Simulation summary

1. H₃PO₄ (orthophosphoric acid) (space group No. 14): rVV10 calculated band gap 5.56 eV
2. Zr₂IClBr₄ (space group No. 8), Cm atomic arrangement with 67% mixed pairs: HSE06+D3 calculated band gap 1.10 eV
3. Hf₃S₂Se₃Te (space group No. 156): r2SCAN+rVV10 calculated band gap 0.00 eV
4. intermetallic NbCu₃ (space group No. 221): DFT-HSE06 calculated band gap 0.00 eV
5. Ba3CaGe2 (space group Ibam): DFT-r2SCAN calculated band gap 0.17 eV
6. mercury zirconium sulfide Hg₂ZrS₂ (space group No. 164): r2SCAN+rVV10 calculated band gap 0.27 eV
7. barium yttrium tantalum sulfide Ba₂YTaS₆ (space group No. 166): r2SCAN+rVV10 calculated band gap 0.65 eV
8. ytterbium cobalt silicide Yb₅Co₄Si₁₄ (space group No. 14): DFT-r2SCAN calculated band gap 0.00 eV
9. BaSrGeSe4 (space group P21/m): DFT-HSE06 calculated band gap 2.46 eV
10. ThGeTe (space group No. 139): r2SCAN+rVV10 calculated band gap 0.00 eV
11. Ti2RuSi (space group I4/mcm): DFT-r2SCAN calculated band gap 0.00 eV
12. strontium aluminum oxide SrAlO₃ (space group No. 221): DFT-PBEsol calculated band gap 0.00 eV
13. hafnium tantalum carbide HfTa₅C₆ (space group No. 12): DFT-r2SCAN calculated band gap 0.00 eV
14. intermetallic Nb₃Pd₂ (space group No. 139), (1 0 1) face, 11.0 Å thick layer: DFT-HSE06 calculated band gap 0.00 eV
15. CuAu-ordered copper aluminium disulphide: r2SCAN+rVV10 calculated band gap 1.98 eV [experimental value: CuAlS2 (I-42d): band gap = 3.49 eV (300 K, optical)]
16. BaAu₂SnSe₃S (space group No. 1): DFT-HSE06 calculated band gap 1.33 eV